First-principles data

According to r²SCAN, monoclinic Sr2TeO5 (P2_1/c, no. 14) has a mean atomic volume of 15 A^3/atom.
According to r²SCAN, a neutral Al vacancy in Sc3InAl2N6 (P-3m1) (48-atom cell) has an average outward movement of the atoms coordinating the defect site of 0.123 angstrom and a largest displacement of a host atom of 0.127 angstrom.
According to HSE, L10 PtFe (pressurized to 4 GPa) has a total magnetic moment per atom of 1.8 Bohr magnetons per atom. When PtFe (P4/mmm) at ambient pressure is measured, the net moment is 1.7 μB/atom.
At the r2SCAN+rVV10 level, triclinic C5H11IN2OS (P-1, no. 2) shows a minimum H–O interatomic distance of 0.98 angstrom, a minimum H–N interatomic distance of 1.02 angstrom, a minimum C–H interatomic distance of 1.08 angstrom, a minimum C–N interatomic distance of 1.32 angstrom, a first-neighbor distance r(C–C) of 1.35 angstrom and a minimum C–S interatomic distance of 1.73 angstrom.